First-principles data

Calculations on F12Hg3Rb5 (P-62m, hexagonal) with DFT (r2SCAN) yield a site moments (Hg) of 0.11 μB.
Calculations on As incorporated on the Se sublattice (As_{Se}) (site 2 of 2) in ordered In0.5Al0.5Se (Cc, monoclinic) (1 of 16 replaced) with DFT-PBEsol yield a substitution energy of 1.46 eV.
With DFT-PBEsol, we obtain for Y2Zn2AsSbO2 (P4mm) a formation energy of -1.79 eV/atom.
Calculations on the (112) surface of Cr2Ir3Mn2Pt (P-4m2, tetragonal) with DFT (r2SCAN) yield a work function of 4.84 eV.
With r2SCAN+rVV10, we obtain for N2Rb2Se (C2/c, monoclinic) an electron mass (along b) of 1.4 m_e, an electron mass (at 8° from [101]) of 1.4 m_e and an electron mass (at 8° from [10−1]) of 1.9 m_e.
Calculations on Ge3S12Sm4 (R3c, rhombohedral) with DFT (r2SCAN) (remark: 4f levels left out) yield an energy above hull of 0.0 meV/atom and a density of 4.70 g/cm³. Measurements on it find a density of 4.73 g/cm³ (rhombohedral R3c, X-ray density).
With DFT (r2SCAN), we obtain for Co2Fe (Cmmm, orthorhombic) an electrons per atom (filled shells, Fe 3d) of 6.7, a band centre from the Fermi level (filled shells, Fe 3d) of -3.20 eV, an electrons per atom (filled shells, Co 3d) of 7.7 and a band centre from the Fermi level (filled shells, Co 3d) of -3.21 eV.
With HSE06 + SOC, we obtain for electron transport in ScOF (scandium oxyfluoride) (P21/c, monoclinic) (remark: The electrons are so heavy that they may hop rather than move in bands, which the calculation assumes) a Seebeck coefficient at 300 K (doping 1e+18 per cm³) of -767 μV/K, a Seebeck coefficient at 300 K (doping 1e+19 per cm³) of -568 μV/K, a Seebeck coefficient at 300 K (doping 1e+20 per cm³) of -370 μV/K and a Seebeck coefficient at 300 K (doping 1e+21 per cm³) of -177 μV/K.
Calculations on CaGe2O7Ti (C2, monoclinic) with DFT (r2SCAN) yield a density of 4.21 g/cm³.
With r2SCAN with HSE06 band edges, we obtain for the H interstitial (H_{i}) in orthorhombic strontium stannate (Pnma, orthorhombic) (in the growth limit that most favours this defect) a formation energy with Fermi level at valence band top (charge +1) of -1.61 eV and a formation energy with Fermi level at valence band top (charge 0) of 1.90 eV.
With r2SCAN+rVV10, we obtain for AlGa2Te3 (C2/m, monoclinic) a hole density of states mass of 2.2 m_e, an effective density of valence states at 300 K of 7.9e+19 per cm³ and a distance to the next valence band of 0.14 eV.
With r2SCAN+rVV10, we obtain for Cs3AcSb2O6 (P-3m1) a mean Bader charge (Cs) of 0.82 e, a mean Bader charge (Ac) of 2.32 e, a mean Bader charge (Sb) of 1.70 e and a mean Bader charge (O) of -1.36 e.
Calculations on Si3Sr2Zn2 (Cmcm, orthorhombic) with DFT (r2SCAN) yield a mean interband ε2 from 800 to 2500 nm of 17.
With DFT (r2SCAN), we obtain for Al11Co4 (P-1, triclinic) a bulk modulus of 138 GPa.
With r2SCAN+U, we obtain for AgAs2MnO7 (C2, monoclinic) a hole mass (at 12° from [101]) of 1.5 m_e, a hole mass (along b) of 2.1 m_e and a hole mass (at 8° from [10−1]) of 14 m_e.
With DFT (r2SCAN), we obtain for Al5NiSc (P4/mmm, tetragonal) a unscreened plasma energy of free electrons of 5.06 eV, a least unscreened plasma energy over polarisations of 3.55 eV, a lowest plasmon of 16.03 eV, a sunlight absorbed by an opaque piece of 44 %, a daylight through a 10 nm film of 16 % and a width of hyperbolic range of 0.00 eV.
With DFT (r2SCAN), we obtain for GaHf2 (I4/mcm, tetragonal) a volume of 19.5 Å³/atom. As measured, GaHf2 (I4/mcm) has a volume of 19.74 Å³/atom (diffraction).
With DFT (r2SCAN), we obtain for O3PuSc (Pnma, orthorhombic) a nearest neighbours (Sc–O) of 2.08 Å and a nearest neighbours (Pu–O) of 2.32 Å.
With HSE03, we obtain for 2H-VTe2 (P63/mmc) a calculated band gap of 0.20 eV.
With DFT (r2SCAN), we obtain for Mn4NbW (F-43m, cubic) a states at the Fermi level per eV per atom of its element (Nb 4d) of 1.53, a states at the Fermi level per eV per atom of its element (W 5d) of 0.86 and a states at the Fermi level per eV per atom of its element (Mn 3d) of 0.99.
With DFT (r2SCAN), we obtain for BiMgO6Sc2 (R3, rhombohedral) an elastic constant (C11) of 266 GPa, an elastic constant (C12) of 125 GPa, an elastic constant (C13) of 96.5 GPa, an elastic constant (C33) of 208 GPa, an elastic constant (C44) of 72.3 GPa and an elastic constant (C14) of 5.5 GPa.
With DFT (r2SCAN), we obtain for BaIr2PdGa4 (R-3m) a volume of 19.0 Å³/atom.
With r2SCAN+rVV10, we obtain for Nb2TeSe8 (I422) a formation energy of -0.58 eV/atom.
With r2SCAN+rVV10, we obtain for the interface between Hf(0001) and antifluorite-structured Li2O(110) a spacing of 2.25 Å.
With hybrid DFT (HSE06), we obtain for Cu incorporated on the In site (Cu_{In}) in amorphous indium-gallium-zinc-oxygen (14.3 at.% In, 14.3 at.% Ga, 14.3 at.% Zn and 57.1 at.% O) (average over sites) (remark: this method missed its lab check; a learned potential made the glass; only 1 of 6 sites gave a value) a vertical level above valence band (charge +1 to 0) of 3.18 eV, a vertical level below conduction band (charge +1 to 0) of -0.48 eV, a vertical level above valence band (charge -1 to -2) of 4.02 eV and a vertical level below conduction band (charge -1 to -2) of -1.52 eV.
Calculations on Ti3NbC2N2 (R-3m) with N12 yield a density of states within about 0.2 eV of the Fermi level of 0.369 states/eV per atom.
Calculations on the (010) surface of Fe2Pd5Pt2 (C2/m, monoclinic) (3.8-Å-thick slab) with DFT (r2SCAN) (remark: doubtful: the result may have an error that comes from the set-up or the analysis) yield a largest spin moment on one atom of 3.534 μB.
Calculations on the junction between Si0.0625Ge0.84375Sn0.09375 and Si, pseudomorphic on Si0.78125Ge0.21875(110) with HSE06 + SOC yield a hole barrier from the first layer into the second of 1.08 eV, a calculated first layer's gap of 0.0546 eV and a calculated second layer's gap of 1.06 eV.
With DFT (r2SCAN), we obtain for Pt2Yb (Fd-3m, cubic) a formation energy of -1.12 eV/atom.
Calculations on CdHgMg2Te4 (P3m1, trigonal) with DFT-PBEsol yield a mean electron effective mass of 0.07 m_e.
With PET-OMat-S (machine-learned potential), we obtain for Bi4La3Y (Cmmm, orthorhombic) (+6.75% shear, axes [100] and [001]) a lowest optical phonon at the zone centre (negative if imaginary) of 42.97 cm⁻¹.
Calculations on Cu9LaMg2 (P63/mmc, hexagonal) with DFT (r2SCAN) yield a resistivity times mean free path along worst axis of 22.6 ×10⁻¹⁶ Ω m².